When Hf$_{3}$BN [No. 160] is calculated with LDA, the volume per atom is 14 Å³ per atom. We ran r2SCAN on Sr$_{3}$Ga$_{2}$Sn$_{4}$ [No. 12] and found that its volume per atom is 30 Å³ per atom. We ran r2SCAN on Cs$_{2}$CuHgF$_{6}$ [No. 139] and found that its volume per atom is 18 Å³ per atom. We ran r2SCAN on monoclinic copper germanium sulphide (+0.8% uniaxial deformation along [001]) and found that its volume per atom is 18 Å³ per atom. We ran r2SCAN+rVV10 on HfRuCoP$_{2}$ [No. 119] and found that its volume per atom is 13 Å³ per atom. When B2 IrAl (under an applied pressure of 16 GPa) is calculated with revTPSS, the volume per atom is 13 Å³ per atom. We ran r2SCAN on chalcopyrite copper indium selenide [No. 122] and found that its volume per atom is 25 Å³ per atom. Experiment gives it a volume of 24.24 Å³/atom (diffraction). We ran r2SCAN on K$_{2}$(H$_{2}$O$_{2}$)(C$_{2}$O$_{4}$) [No. 15] and found that its volume per atom is 12 Å³ per atom. When BaRh [No. 194] is calculated with rev-vdW-DF2, the volume per atom is 34 Å³ per atom. When Y$_{3}$Zn$_{3}$Al$_{2}$ [No. 63] is calculated with r2SCAN, the volume per atom is 21 Å³ per atom. When Ca$_{2}$ZnSb$_{2}$ [No. 12] is calculated with HSE06, the volume per atom is 28 Å³ per atom. When LiNaAg$_{2}$I$_{4}$ [No. 121] is calculated with PET-MAD-S 1.6 (machine-learned potential), the volume per atom is 37 Å³ per atom. We ran r2SCAN+rVV10 on C$_{12}$H$_{12}$O$_{3}$ [No. 2] and found that its volume per atom is 9 Å³ per atom. When CdThBr$_{6}$ [No. 148] is calculated with r2SCAN+rVV10, the volume per atom is 32 Å³ per atom. When Na$_{2}$Bi$_{8}$Se$_{13}$ [No. 12] is calculated with r2SCAN+rVV10, the volume per atom is 29 Å³ per atom. When Mg2Cd2ZnS5 [R3m] is calculated with MACE-MPA-0 (machine-learned potential), the volume per atom is 19 Å³ per atom. We ran r2SCAN+rVV10 on C$_{7}$H$_{9}$NO [No. 7] and found that its volume per atom is 8 Å³ per atom. In experiments on it, the volume is 8.97 Å³/atom (105 K, diffraction). When Sc$_{2}$ZrTlP$_{2}$S$_{2}$ [No. 166] is calculated with r2SCAN, the volume per atom is 21 Å³ per atom. We ran GFN1-xTB (tight binding) on Al4P3Sb [I-42m] and found that its volume per atom is 22 Å³ per atom. We ran PBEsol on Pd$_{6}$SiSb [No. 123] and found that its volume per atom is 15 Å³ per atom. We ran r2SCAN on Mn$_{2}$HTe [No. 4] and found that its volume per atom is 19 Å³ per atom. We ran r2SCAN+rVV10 on Rb$_{4}$AgU$_{3}$S$_{8}$ [No. 166] and found that its volume per atom is 27 Å³ per atom. We ran mBEEF on Ti$_{6}$RhTe$_{2}$ [No. 189] and found that its volume per atom is 18 Å³ per atom. When NbAu [No. 123] ((001) in-plane biaxial strain of -1%) is calculated with HISS, the volume per atom is 17 Å³ per atom.